Calculated properties

Task: estimate the DFT-PBEsol result for MnIn2S2Se2 [P1] (on the lattice of MnGa2S2Se2).
Answer: largest on-site spin moment 3.970 μB

Task: estimate the WC result for TlCoCl3 [P63/mmc] (up-up-down-down spin configuration).
Answer: largest on-site spin moment 2.379 μB and energy relative to the state initialized with parallel spins 29.41 meV per Co atom

Q: What does MS0 give for Mg2MnIBr5 [Cm] (spins ferromagnetic)?
A: The largest on-site spin moment is 4.529 μB.

Task: estimate the DFT (r2SCAN) result for a Re-for-vanadium substitution in CaV2O6 [C2/m] (with 25% rhenium) (remark: doubtful).
Answer: largest on-site spin moment 0.483 μB

Q: What does DFT (r2SCAN) give for Ca2NiN2 [I4/mmm] (+1.2% [001]/[110] shear strain)?
A: The largest on-site spin moment is 1.073 μB, the strain energy is 0.250 meV/atom and the σ_shear is 0.436 GPa.

Q: What does r²SCAN+rVV10 give for BiFeO3 [P4mm] (uniaxial [100] strain of -1.5%)?
A: The largest on-site spin moment is 3.933 μB, the strain energy is 1.451 meV/atom and the tension-positive uniaxial stress is -2.302 GPa.
Experiment gives unstrained BiFeO3 (perovskite, R3c) an ordered moment of 3.7 μB (for Fe, neutron diffraction).

Task: estimate the DFT (r2SCAN) result for a neutral vacant Sn site in PdSnSe3 [C2/m] (30-atom supercell).
Answer: largest on-site spin moment 0.478 μB

Task: estimate the hybrid DFT (HSE06) result for Ca3NiMnO6 [R-3c] (-2.4% isotropic strain within the (11-20) plane) (remark: not the ground state).
Answer: largest on-site spin moment 2.873 μB and optical transition energy (median) 9.686 eV
In the lab, unstrained Ca3NiMnO6 (R-3c) shows an ordered moment of 2.2 μB (for Mn, neutron powder diffraction).

Q: What does hybrid DFT (HSE06) give for KPrO2 [R-3m]?
A: The largest on-site spin moment is 1.918 μB.

Q: What does HSEsol give for Ca4AlCo3O10 [Cm]?
A: The largest on-site spin moment is 2.948 μB.

Task: estimate the DFT (r2SCAN) result for VSnO4 [Cmmm] (superlattice period 1 + 1).
Answer: largest on-site spin moment 0.884 μB

Q: What does MGGAC give for a (001)-oriented Al2V2O7 surface [C2/c] (4.8 Å slab)?
A: The largest on-site spin moment is 1.002 μB.

Task: estimate the DFT (r2SCAN) result for CsFeI2Br [C2/m] (collinear up-up-down state).
Answer: largest on-site spin moment 3.408 μB and total energy with respect to the ferromagnetically initialised state -0.849 meV per Fe atom

Q: What does WC give for Fr2MoCuI6 [Fm-3m] (at p = 1.5 GPa) (remark: not the ground state)?
A: The largest on-site spin moment is 2.284 μB.

Task: estimate the DFT (r2SCAN) result for SrV3O8 [P21/m].
Answer: largest on-site spin moment 0.904 μB

Task: estimate the DFT (LDA) result for Pb2NiF6 [P-3] (at the lattice parameters of Sn2NiF6).
Answer: largest on-site spin moment 1.618 μB